At the r2SCAN+rVV10 level, the hexagonal NbN(10-10)/cubic CaO(100) interface, lattice match 2 shows a closest atomic contact across the interface of 2.67 angstrom and an interface dipole potential step ΔV of 1.12 eV.

According to r²SCAN, Ba2Si5N8 (Pmn21) (evaluated at temperature T = 600 K) has a phonon thermal conductivity (κ_ph) of 5.1 W/m-K, a lattice thermal conductivity without isotope scattering of 5.2 W/m-K, a lattice thermal conductivity at a grain size of 100 nm of 3.7 W/m-K, a lattice thermal diffusivity (D_lat) of 1.8 mm²/s, a C_V of 2.82 MJ/(m³ K) and a C_v-weighted anharmonic phonon linewidth as % of frequency of 1.5.

According to r²SCAN, CeSi3N5 (P212121) has a K_0 of 173 GPa.

According to r2SCAN+rVV10, the (101) surface of CsBrF (I4/mmm) (ending in Cs over F, from the bulk band edges) has a surface ionization potential of 5.62 eV.

At the HSE level, RuNi3Nb8 (C2/m) shows an average DOS within approximately ±0.4 eV of the Fermi level of 0.748 states/eV per atom.

At the r2SCAN+rVV10 level, CaNaK2Br5 (Cmc21) shows a number of 3p electrons per potassium atom in filled states of 6.0, a VBM-referenced center of mass of the occupied K 3p partial DOS of -11.78 eV, a number of 4p electrons per bromine atom in filled states of 5.8 and a VBM-referenced center of mass of the occupied Br 4p partial DOS of -1.02 eV.

At the r²SCAN level, Pt6Ba2BSb (R-3m) shows an average QTAIM charge of Ba of 1.34 e, an average QTAIM charge of Pt of -0.56 e, an average QTAIM charge of B of 0.26 e and an average QTAIM charge of Sb of 0.44 e.

According to r²SCAN, Al3NPAs (Imm2) (at 5 GPa) (remark: without LO-TO splitting) has a highest optical phonon frequency at Γ of 552 cm-1.

According to a hybrid's calculation of manganese's light (HSE06 ΔSCF on r2SCAN+U's structure, scaled to measurement), MgScBO4 (Pnma) (remark: relaxed in a mixed state, so perhaps too high) has a Mn²⁺ emission energy of 1.39 eV.

According to r²SCAN, BiGa3(BO3)4 (R32) has a maximum phonon frequency of 1428 cm-1, a highest Γ-point LO phonon wavenumber of 1428 cm-1, a first moment of the normalized phonon density of states of 531 cm-1, a Θ_D from the first moment of the phonon DOS of 1018 K, a width of the largest phonon bandgap of 188 cm-1 and a ZPVE of 98.7 meV atom⁻¹.

At the r2SCAN+rVV10 level, a-Hf0.56Nb0.22La0.16Y0.06O2 (remark: a learned potential made the glass) shows a mass density ρ_m of 7.392 g/cm³, an elastic modulus (E) of 114.388 GPa, an average cation coordination of 6.375, a mean bond distance of 2.164 angstrom and a formation energy per atom of -3.556 eV atom⁻¹.

At the r²SCAN level, Al2Mg2Y (I4/mmm) shows a wavelength of the dip in reflectivity of 480 nm and a reflectivity at the dip wavelength of 50 %.